Nb9 O25 P1 in C2 by HSE06 → calculated band gap E<sub>g</sub> 3.7 eV
ScRu in Pm-3m, on the lattice of ScAg by PBE → calculated band gap E<sub>g</sub> 0.0 eV
As1 Li1 Mg1 in F-43m by HSE06 → calculated band gap E<sub>g</sub> 2.0 eV
wurtzite AlN in P63mc, +3.6% biaxial strain in the (0001) plane, other dimensions held by GW (G₀W₀@PBE) → calculated band gap E<sub>g</sub> 4.9 eV [measured: unstrained AlN (hexagonal, P63mc): band gap 6.0 eV]
Ir1 Mg1 O3 in P-1 by r2SCAN+rVV10 → calculated band gap E<sub>g</sub> 0.3 eV
Cd4STe3 in Pmm2 by PBE0 → calculated band gap E<sub>g</sub> 2.1 eV
BaCaTi2O6 in P4/mmm by PBE+U → calculated band gap E<sub>g</sub> 2.3 eV
Ag2 Na4 Se3 in Imm2 by HSE06 → calculated band gap E<sub>g</sub> 2.5 eV
magnesium germanium nitride in P3m1 by HSE06 → calculated band gap E<sub>g</sub> 1.4 eV [measured: MgGeN2 (Pna21): band gap 4.28 eV (film, optical transmittance)]
AlB3N4 in P63mc by HSE06@PBE → calculated band gap E<sub>g</sub> 6.4 eV
F4 Li1 Tl1 in I4<sub>1</sub>/a by HSE06 → calculated band gap E<sub>g</sub> 4.8 eV
Ni1 Rh3 in P-6m2 by PBEsol → calculated band gap E<sub>g</sub> 0.0 eV
As2 I2 S1 Se1 in Pmn2<sub>1</sub> by HSE06@PBE → calculated band gap E<sub>g</sub> 1.8 eV
Au1 Rb3 Si4 in Pmmn by HSE06 → calculated band gap E<sub>g</sub> 1.3 eV
antiperovskite Ni<sub>3</sub>PdN by r²SCAN → calculated band gap E<sub>g</sub> 0.0 eV
As4 Be4 Li1 Rb3 in Cm by r2SCAN+rVV10 → calculated band gap E<sub>g</sub> 1.9 eV
Os1 Sb1 Se1 (001) surface in P2<sub>1</sub>/c, d<sub>slab</sub> = 11.8 Å by PBEsol → calculated band gap E<sub>g</sub> 0.0 eV
L21-TiNi<sub>2</sub>Al by RPBE → calculated band gap E<sub>g</sub> 0.0 eV [measured: band gap 0 eV (Heusler, a metal, no gap)]
C1 N1 Zr2 in P4/mmm, superlattice period 1 + 1 by r²SCAN → calculated band gap E<sub>g</sub> 0.0 eV
KAlTe2 in P212121 by HSEsol → calculated band gap E<sub>g</sub> 3.3 eV
Cl1 Cu3 S3 Te1 in R3m, under biaxial strain of -1.6% in the (10-10) plane by PBE+D3(BJ) → calculated band gap E<sub>g</sub> 0.6 eV
wurtzite mercury sulfide by HSE06 → calculated band gap E<sub>g</sub> 0.5 eV [measured: HgS (P3121): band gap 2.1 eV (red form)]
antifluorite magnesium germanide by PW91 → calculated band gap E<sub>g</sub> 0.2 eV [measured: band gap 0.55 eV (polycrystal, thermal gap, extrapolated to 0 K)]
rorisite (CaFCl) in P4/nmm by GW (G₀W₀@PBEsol) → calculated band gap E<sub>g</sub> 8.9 eV